According to Boltzmann equation in PET-MAD, on a structure that the potential relaxed and DFT didn't, monoclinic GeO2 [C2/m, #12] (temperature: 300) has a mean lattice thermal conductivity at 300 K by the Boltzmann equation in a learned potential of 31.26 W/(m K), a lattice thermal conductivity in its best direction at 300 K by the Boltzmann equation in a learned potential of 45.90 W/(m K), a lattice thermal conductivity in its worst direction at 300 K by the Boltzmann equation in a learned potential of 23.24 W/(m K), a ratio of the best direction's lattice thermal conductivity to the worst's at 300 K by the Boltzmann equation in a learned potential of 1.97, a mean lattice thermal conductivity with one isotope of each element at 300 K by the Boltzmann equation in a learned potential of 32.54 W/(m K) and a mean width of the phonons, as a share of their frequency, at 300 K by the Boltzmann equation in a learned potential of 0.92 %. In experiments on GeO2 (P42/mnm), the thermal conductivity is 52.9 W/(m K) (film, 1100 nm, along c, 300 K, time-domain thermoreflectance). At the r2SCAN+rVV10 level, triclinic I10IrY6 [P-1, #2] shows an energy of formation of -1.5 eV/atom. According to DFT (r2SCAN), LaFe4Sb12 [Im-3] has a bulk modulus of 72 GPa. As measured, it has a bulk modulus of 88.9 GPa (polycrystal, experimental value quoted from Recknagel et al.). According to hybrid DFT (HSE06), tetragonal CuZn5 [P4/mmm, #123] (remark: doubtful: it includes the strain energy of another functional's geometry) has an energy of formation of 0.0 eV/atom. According to DFT (r2SCAN), Mn3Au11 [C2/m] has a largest atomic moment of 4.31 μB, a magnetisation of 0.00 T, a size of the spin polarisation at Fermi level of 0.00 % and a lead of parallel spins over the best other order of -7 meV per magnetic atom. At the HSE06 + SOC level, Mg4GeSi [P4/mmm] shows a undoped Seebeck coefficient with scattering by density of states (300 K) of -611 μV/K, a undoped Seebeck coefficient with scattering by density of states (600 K) of -308 μV/K and a undoped Seebeck coefficient with scattering by density of states (900 K) of -202 μV/K. At the r2SCAN+U+rVV10 level, monoclinic Br8Mg2MnNa [P2/m, #10] shows an electron mass (along b) of 8.5 m_e. According to r2SCAN + SOC, tetragonal FeGeIr4Zn2 [P4/mmm, #123] has a magnetic anisotropy constant of -3.05 MJ/m³, a magnetic anisotropy energy of -2.1 meV per magnetic atom and a spin magnetisation of 0.48 T. At the r2SCAN+rVV10 level, Ba2Rh2Ga [R-3m] shows an exfoliation energy of 30.2 meV/Å², an exfoliation energy of 99 meV/atom, an exfoliation energy from a better stacking of 32.1 meV/Å², a layer states at Fermi level of 0.63 per eV per atom and a layer work function of 2.63 eV. At the r2SCAN+rVV10 level, bct In(110) on top of cubic GaAs(110) shows a shortest distance across of 2.66 Å and an interface dipole of -0.609 eV. At the r2SCAN+U level, monoclinic BaCoO5Pu [C2/c, #15] shows an energy above hull of 119 meV/atom and a density of 6.69 g/cm³. According to HSE06 + SOC, conduction electrons in monoclinic NaSCN·2H2O [C2/c, #15] has a highest power factor over relaxation time (300 K) of 4.7 ×10¹⁰ W/(m K² s), a highest power factor over relaxation time (600 K) of 11 ×10¹⁰ W/(m K² s) and a highest power factor over relaxation time (900 K) of 17 ×10¹⁰ W/(m K² s).